Computed values

At the r²SCAN level, Sn_(Ge,Si) at the C49-TiSi2(010)/Si0.5Ge0.5(001) interface (areal density 1.62 × 10¹⁴ cm⁻²) (remark: an idealized interface; this method failed its lab check) shows an E(solute at interface) − E(solute in bulk Si0.5Ge0.5) of -0.34 eV, an impurity segregation energy at the interface with respect to the C49-TiSi2 bulk of -1.40 eV, a dopant partitioning energy, C49-TiSi2 relative to Si0.5Ge0.5 of 1.07 eV and a change in n-type Schottky barrier height (doped − undoped) of 0.07 eV.
At the r²SCAN level, InGa7Sn2 (space group Cmmm) shows a bare plasma frequency ωpl of 6.90 eV, a root-mean-square Fermi velocity of 10.8 ×10⁵ m/s, a λ × ρ0 of 11.6 ×10⁻¹⁶ Ω m², a plasma frequency along the direction where it is lowest of 6.64 eV, a largest intraband plasma frequency of 7.13 eV and a ρ0λ along the best axis of 10.4 ×10⁻¹⁶ Ω m².
At the r²SCAN level, Zn2Hg2OF6 (space group Fd-3m) shows a mean atomic volume of 12.9 Å^3/atom. When it is measured, the volume is 12.54 Å³/atom (diffraction).
At the r²SCAN+rVV10 with HSE06 band edges level, WS2 (0001) (P63/mmc) with a FePt (101) (P4/mmm) overlayer (remark: this method failed a lab check: a barrier's change between two metals on one substrate) shows a Schottky barrier height for electrons of 0.584 eV and a Schottky barrier height for holes of 0.920 eV.
According to r²SCAN, iridium bismuth phosphide (IrBiP) (space group P21/c) has a second-order elastic constant C44 of 82.8 GPa, a second-order elastic constant C55 of 76.7 GPa, a second-order elastic constant C66 of 100 GPa, a second-order elastic constant C15 of 10.9 GPa, a second-order elastic constant C25 of -22.3 GPa and a second-order elastic constant C35 of -18.6 GPa.
At the r²SCAN level, calcium manganese nitride (Ca2MnN3) (space group Cmce) shows a net magnetic moment μ of 0.00 μB/atom.
At the r²SCAN level, the Sc-Ag-Al compound Sc2AgAl (space group P4/mmm) shows an imaginary part of the interband dielectric function at 0.5 eV of 26, an imaginary part of the interband dielectric function at 0.75 eV of 28, an imaginary part of the interband dielectric function at 1 eV of 29, an imaginary part of the interband dielectric function at 1.25 eV of 25, an imaginary part of the interband dielectric function at 1.5 eV of 26 and an imaginary part of the interband dielectric function at 2 eV of 17.
According to r²SCAN with HSE06 band edges, a vacant phosphorus site (Va_P) in ordered Ga0.75Al0.25P (space group P-43m) (remark: further charges may be stable) has a (1+/3+) CTL above the VBM of 0.24 eV, a (1+/3+) CTL below the CBM of 2.06 eV, a (0/1+) CTL above the VBM of 1.21 eV, a (0/1+) CTL below the CBM of 1.08 eV, a (1-/0) CTL above the VBM of 1.27 eV and a (1-/0) CTL below the CBM of 1.02 eV.
According to HSE06, a zirconium dopant on a hafnium site (Zr_Hf) in a-Hf18.18Si18.18N18.18O45.45 (at.%) (remark: this method failed its lab check in oxides; a learned potential made the glass; the carrier often lies away from the defect) has a standard deviation of the (+1/0) charge transition level above the VBM across sites of 0.16 eV.
At the r²SCAN+rVV10 level, La3AlVSe7 (space group P63) shows a highest lattice vibrational frequency of 398 cm^-1, an ωLO,max at Γ of 393 cm^-1, a DOS-weighted average phonon frequency ωav of 151 cm^-1, a Debye temperature from the first moment of the phonon density of states of 289 K, a width of the widest forbidden frequency range between phonon bands of 118 cm^-1 and a zero-point vibrational energy (ZPVE) of 28.0 meV atom⁻¹.
At the HSE06 level, electron carriers in glaserite-type V2ErK3O8 (space group P-3m1) shows a maximum S²σ/τ at 300 K of 10 ×10¹⁰ W/(m K² s), a maximum S²σ/τ at 600 K of 23 ×10¹⁰ W/(m K² s) and a maximum S²σ/τ at 900 K of 31 ×10¹⁰ W/(m K² s).
According to r²SCAN, Hf3Ni2Zn (space group P4/mmm) has an average Bader volume of Hf of 14.9 Å^3, an average Bader volume of Ni of 17.6 Å^3 and an average Bader volume of Zn of 18.6 Å^3.
According to r²SCAN, the Ca-Sc-Ag compound Ca2ScAg2 (space group P4/mbm) has a T_lum (film thickness 10 nm) of 32 %, a spectral extent of optical hyperbolicity of 0.00 eV and a mean imaginary dielectric constant ε₂ due to interband transitions at wavelengths of 800 to 2500 nm of 42.
At the r²SCAN+U shifted to the HSE06 gap level, PbCdNiO4 (space group Imma) shows a computed absorption threshold measured from the band-gap energy of 1.09 eV, a threshold energy for direct absorption of 10 per micrometer of 2.92 eV, a direct absorption coefficient at 589 nm of 0.30 per μm and a photovoltaic efficiency limit of a 0.5 μm film from direct optical transitions of 10.5 %.
At the r²SCAN shifted to the HSE06 gap+SOC level, lithium silver bismuth sulfide (LiAgBi2S4) (space group P2/m) shows a static refractive index n(0) of 3.68, an ε∞ of 13.5, a refractive index at 589 nm of 4.42, a birefringence in the long-wavelength limit of 0.223, an optical birefringence at 589 nm of 0.269 and a threshold energy for direct absorption of 1 per micrometer of 1.44 eV.
At the HSE06 level, Ti on Zr's site in monoclinic ZrO2 (space group P21/c) (remark: shallow levels aren't counted) shows a lowest stable charge state q_min of -2 e.
At the HSE06 level, sodium indium iodide (Na4InI5) (space group Immm) shows a computed Eg (direct) of 3.050 eV.
At the r²SCAN+rVV10 shifted to the HSE06 gap level, C14H16N6NiO4S2 (space group P-1) shows a static refractive index n(0) of 1.78, an ε∞ of 3.17, a refractive index at 589 nm of 1.82, a birefringence in the long-wavelength limit of 0.210, an optical birefringence at 589 nm of 0.230 and an Abbe's number of 27.
At the r²SCAN+rVV10 level, sodium lead technetium chloride (Na2PbTcCl8) (space group P2/m) shows a principal EFG component Vzz at the Tc site of -1.47 ×10²¹ V/m², an electric field gradient asymmetry η at the technetium nucleus of 0.06, a size of the Tc NMR quadrupolar coupling CQ of 4.59 MHz and a highest nuclear quadrupole resonance frequency of technetium of 0.765 MHz.
At the HSE06 level, Ag2Si2O5 (space group Pbcn) shows a computed VBM–CBM gap of 2.86 eV.
At the r²SCAN level, SrHfP2O8 (space group P-3) shows a splitting of the top two valence bands of 0.00 eV.
According to r²SCAN+rVV10, strontium antimonide (Sr2Sb) (space group P4/nmm) has a ΔE_hull of 64 meV atom⁻¹, an E_coh per atom of 3.25 eV atom⁻¹, a D_calc of 4.48 g/cc and a formation energy E_f calculated with spin–orbit coupling (SOC) of -1.024 eV atom⁻¹.
According to PBEsol, hafnium titanium vanadium nitride (HfTi4VN6) (space group P3m1) has a lowest zone-centre optic mode frequency (negative when imaginary) of 101.1 cm^-1.
According to r²SCAN, calcium bismuth ruthenium oxide (CaBiRuO6) (space group P-31c) has a number of electrons in occupied 2p states per O atom of 4.9 and an occupied O 2p band centre relative to the VBM of -2.74 eV.
At the r²SCAN level, the Ce-Ru-Sn compound Ce2Ru2Sn (space group Cmmm) shows a DOS at EF with SOC of 0.70 per eV per atom.
At the r²SCAN+rVV10 level, the Re (0001) (P63/mmc)/Bi2OS2 (001) (P4/nmm) interface shows a shortest nearest-neighbor distance across the interface of 2.37 Å and an interface dipole (ID) of 1.32 eV.
According to MACE-MPA-0 (machine-learned potential), zinc tungsten molybdenum nitride (Zn2WMoN4) (space group P-6m2) has a lowest zone-centre optic mode frequency (negative when imaginary) of -57.47 cm^-1.
At the PBEsol level, the Pr-Nb-Ir compound PrNb2Ir2 (space group I4/mmm) shows a G-modulus of 56 GPa and an elastic modulus of 150 GPa.
At the r²SCAN+rVV10 level, C14H9BrN4O (space group C2/m) shows a number of electrons in occupied 2p states per C atom of 2.7, an occupied C 2p band centre relative to the VBM of -4.91 eV, a number of electrons in occupied 1s states per H atom of 0.7, an occupied H 1s band centre relative to the VBM of -5.84 eV, a number of electrons in occupied 2p states per O atom of 4.6 and an occupied O 2p band centre relative to the VBM of -3.35 eV.
According to r²SCAN+U and HSE06, titanium vanadium oxide (Ti2V2O7) (space group P1) has a maximum longitudinal piezoelectric stress coefficient of 0.46 C/m², a longitudinal piezoelectric d constant maximised over direction of 2.8 pC/N, a maximum shear piezoelectric coefficient d of 11.3 pC/N, a magnitude of dh of 4.9 pC/N, a longitudinal g_max of 33.9 mV m/N and a maximum thickness-mode electromechanical coupling coefficient k_t² of 0.4 %.
According to r²SCAN, a neutral vacant manganese site (Va_Mn) in Mn-Co-Ga compound Mn2CoGa (space group Imm2) (Wyck. 2b, frac. coords. 0 0.5 0.25, Mn-rich environment) has a defect formation energy of 1.37 eV.
At the DSH level, Cl3F (space group Cmc21) (under 6 GPa) shows a computed Eg (direct) of 5.546 eV.